r2SCAN+rVV10 shifted to the HSE06 gap predicts that Rb3Ba2USe6 (C2/m) has a n(0) of 2.18, an ε_∞ of 4.74, a refractive index at 589 nm of 2.37, a long-wavelength birefringence of 0.076, a double refraction for 589 nm light of 0.114 and a threshold energy for direct absorption of 1 per micrometer of 2.42 eV.

r2SCAN shifted to the HSE06 gap gives GeAs2O7 (P-1) a n(0) of 1.74, an ε_∞ of 3.03, a refractive index at 589 nm of 1.76, a long-wavelength birefringence of 0.029, a double refraction for 589 nm light of 0.031 and an Abbe number of 48.

r2SCAN+rVV10 shifted to the HSE06 gap predicts that In2AlSb3 (I-4m2) has a n(0) of 3.48, an ε_∞ of 12.1, a refractive index at 589 nm of 4.72, a long-wavelength birefringence of 0.005, a double refraction for 589 nm light of 0.034 and a threshold energy for direct absorption of 1 per micrometer of 1.07 eV.

r2SCAN+U shifted to the HSE06 gap gives BaV4O9 (P2/c) a n(0) of 2.23, an ε_∞ of 4.96, a refractive index at 589 nm of 2.36, a long-wavelength birefringence of 0.262, a double refraction for 589 nm light of 0.310 and a threshold energy for direct absorption of 1 per micrometer of 2.60 eV.

r2SCAN+rVV10 shifted to the HSE06 gap gives K3Pm2DySe6 (C2/m) a n(0) of 2.29, an ε_∞ of 5.25, a refractive index at 589 nm of 2.44, a long-wavelength birefringence of 0.135, a double refraction for 589 nm light of 0.188 and an Abbe number of 10.

r2SCAN shifted to the HSE06 gap gives KCdClF2 (P4/mmm) a n(0) of 1.58, an ε_∞ of 2.48, a refractive index at 589 nm of 1.59, a long-wavelength birefringence of 0.065, a double refraction for 589 nm light of 0.071 and an Abbe number of 50.

r2SCAN+U shifted to the HSE06 gap gives BaV8O16 (P-1) a n(0) of 2.61, an ε_∞ of 6.82, a refractive index at 589 nm of 2.21, a long-wavelength birefringence of 0.242, a double refraction for 589 nm light of 0.372 and a threshold energy for direct absorption of 1 per micrometer of 1.41 eV.

r2SCAN+U shifted to the HSE06 gap predicts that TlFeF4 (C2/c) has a n(0) of 1.77, an ε_∞ of 3.15, a refractive index at 589 nm of 1.82, a long-wavelength birefringence of 0.021, a double refraction for 589 nm light of 0.025 and an Abbe number of 24.

Experiment gives (NH4)(N3) (Pmna) a refractive index of 1.511 (powder, at 589 nm, least principal value, grain immersion in white light). r2SCAN+rVV10 shifted to the HSE06 gap predicts that ammonium azide (Pmna) has a n(0) of 1.76, an ε_∞ of 3.09, a refractive index at 589 nm of 1.80, a long-wavelength birefringence of 0.354, a double refraction for 589 nm light of 0.388 and an Abbe number of 28.

r2SCAN shifted to the HSE06 gap predicts that Sr4CaFe2O6S2 (P-4m2) has a n(0) of 2.03, an ε_∞ of 4.12, a refractive index at 589 nm of 2.10, a long-wavelength birefringence of 0.063, a double refraction for 589 nm light of 0.091 and an Abbe number of 19.

r2SCAN shifted to the HSE06 gap gives CuMgVO4 (Cmcm) a n(0) of 2.28, an ε_∞ of 5.18, a refractive index at 589 nm of 2.46, a long-wavelength birefringence of 0.518, a double refraction for 589 nm light of 0.745 and an Abbe number of 6.4.

r2SCAN shifted to the HSE06 gap predicts that caesium acetylide (P-62m) has a n(0) of 1.74, an ε_∞ of 3.03, a refractive index at 589 nm of 1.78, a long-wavelength birefringence of 0.119, a double refraction for 589 nm light of 0.134 and an Abbe number of 25.

r2SCAN+U shifted to the HSE06 gap predicts that Li2VCl4 (Cmmm) has a n(0) of 1.75, an ε_∞ of 3.06, a refractive index at 589 nm of 1.77, a long-wavelength birefringence of 0.028, a double refraction for 589 nm light of 0.032 and an Abbe number of 48.

r2SCAN shifted to the HSE06 gap predicts that Li3Ag3CuF8 (C2/m) has a n(0) of 1.63, an ε_∞ of 2.64, a refractive index at 589 nm of 1.64, a long-wavelength birefringence of 0.021, a double refraction for 589 nm light of 0.022 and an Abbe number of 46.

r2SCAN shifted to the HSE06 gap gives MgPdF6 (R-3) a n(0) of 1.71, an ε_∞ of 2.92, a refractive index at 589 nm of 1.75, a long-wavelength birefringence of 0.018, a double refraction for 589 nm light of 0.021 and an Abbe number of 26.

r2SCAN+rVV10 shifted to the HSE06 gap predicts that (CH3NH3)2NaRuBr6 (C2/m) has a n(0) of 1.88, an ε_∞ of 3.55, a refractive index at 589 nm of 2.09, a long-wavelength birefringence of 0.043, a double refraction for 589 nm light of 0.296 and a threshold energy for direct absorption of 1 per micrometer of 2.09 eV.

r2SCAN+rVV10 shifted to the HSE06 gap predicts that Ba3OS2 (C2/c) has a n(0) of 2.04, an ε_∞ of 4.17, a refractive index at 589 nm of 2.12, a long-wavelength birefringence of 0.021, a double refraction for 589 nm light of 0.022 and an Abbe number of 18.

r2SCAN+rVV10 shifted to the HSE06 gap predicts that Ca3BiP (P4/mbm) has a n(0) of 3.15, an ε_∞ of 9.94, a refractive index at 589 nm of 3.97, a long-wavelength birefringence of 0.065, a double refraction for 589 nm light of 0.178 and a threshold energy for direct absorption of 1 per micrometer of 1.25 eV.

r2SCAN shifted to the HSE06 gap predicts that NaLi2Sb3S6 (C2/m) has a n(0) of 3.10, an ε_∞ of 9.63, a refractive index at 589 nm of 3.71, a long-wavelength birefringence of 0.314, a double refraction for 589 nm light of 0.774 and a threshold energy for direct absorption of 1 per micrometer of 1.84 eV.

r2SCAN shifted to the HSE06 gap + SOC predicts that orthorhombic caesium lead bromide has a n(0) of 2.12, an ε_∞ of 4.50, a refractive index at 589 nm of 2.35, a long-wavelength birefringence of 0.061, a double refraction for 589 nm light of 0.176 and a threshold energy for direct absorption of 1 per micrometer of 1.68 eV.

r2SCAN+U shifted to the HSE06 gap gives Mg14MnFeO16 (Pmmm) a n(0) of 1.77, an ε_∞ of 3.14, a refractive index at 589 nm of 1.79, a long-wavelength birefringence of 0.019, a double refraction for 589 nm light of 0.024 and an Abbe number of 45.

r2SCAN+rVV10 shifted to the HSE06 gap predicts that PbEu2I6 (R-3m) has a n(0) of 2.04, an ε_∞ of 4.15, a refractive index at 589 nm of 2.13, a long-wavelength birefringence of 0.065, a double refraction for 589 nm light of 0.096 and a threshold energy for direct absorption of 1 per micrometer of 2.77 eV.

Experiment gives Mg7Si2O8(OH)6 (P63) a refractive index of 1.649 (phase A, at 589 nm, greatest principal value). r2SCAN shifted to the HSE06 gap gives Mg7Si2O8(OH)6 (P6_3) a n(0) of 1.61, an ε_∞ of 2.60, a refractive index at 589 nm of 1.62, a long-wavelength birefringence of 0.007, a double refraction for 589 nm light of 0.007 and an Abbe number of 77.

r2SCAN+U shifted to the HSE06 gap predicts that CuMgFeF6 (P4_2nm) has a n(0) of 2.01, an ε_∞ of 4.03, a refractive index at 589 nm of 0.85, a long-wavelength birefringence of 0.181, a double refraction for 589 nm light of 0.242 and a threshold energy for direct absorption of 1 per micrometer of 1.33 eV.

r2SCAN+rVV10 shifted to the HSE06 gap predicts that AgIrBr4 (C2/m) has a n(0) of 2.34, an ε_∞ of 5.45, a refractive index at 589 nm of 2.51, a long-wavelength birefringence of 0.084, a double refraction for 589 nm light of 0.113 and a threshold energy for direct absorption of 1 per micrometer of 2.51 eV.

r2SCAN+rVV10 shifted to the HSE06 gap gives Ca2AsI (R-3m) a n(0) of 2.39, an ε_∞ of 5.73, a refractive index at 589 nm of 2.63, a long-wavelength birefringence of 0.014, a double refraction for 589 nm light of 0.066 and a threshold energy for direct absorption of 1 per micrometer of 2.57 eV.

r2SCAN shifted to the HSE06 gap gives Pb5ZnGa6S15 (Ama2) a n(0) of 2.62, an ε_∞ of 6.86, a refractive index at 589 nm of 2.82, a long-wavelength birefringence of 0.057, a double refraction for 589 nm light of 0.084 and an Abbe number of 10.

r2SCAN shifted to the HSE06 gap predicts that antiperovskite Na3OI has a n(0) of 1.81, an ε_∞ of 3.28, a refractive index at 589 nm of 1.87, an Abbe number of 20, a threshold energy for direct absorption of 1 per micrometer of 3.50 eV and a calculated absorption onset energy minus bandgap of 0.02 eV.

r2SCAN+rVV10 shifted to the HSE06 gap gives Ba2Al2S5 (C2/c) a n(0) of 2.14, an ε_∞ of 4.56, a refractive index at 589 nm of 2.21, a long-wavelength birefringence of 0.008, a double refraction for 589 nm light of 0.008 and an Abbe number of 23.

r2SCAN+U shifted to the HSE06 gap gives MnIn2SnO6 (R-3) a n(0) of 1.99, an ε_∞ of 3.94, a refractive index at 589 nm of 2.06, a long-wavelength birefringence of 0.095, a double refraction for 589 nm light of 0.100 and a threshold energy for direct absorption of 1 per micrometer of 2.71 eV.

r2SCAN+rVV10 shifted to the HSE06 gap predicts that LiUO2(AsO4)·4H2O (P4/n) has a n(0) of 1.61, an ε_∞ of 2.60, a refractive index at 589 nm of 1.63, a long-wavelength birefringence of 0.091, a double refraction for 589 nm light of 0.090 and an Abbe number of 53.

r2SCAN shifted to the HSE06 gap + SOC predicts that BiZnF5 (P2_1/c) has a n(0) of 1.67, an ε_∞ of 2.77, a refractive index at 589 nm of 1.69, a long-wavelength birefringence of 0.042, a double refraction for 589 nm light of 0.046 and an Abbe number of 40.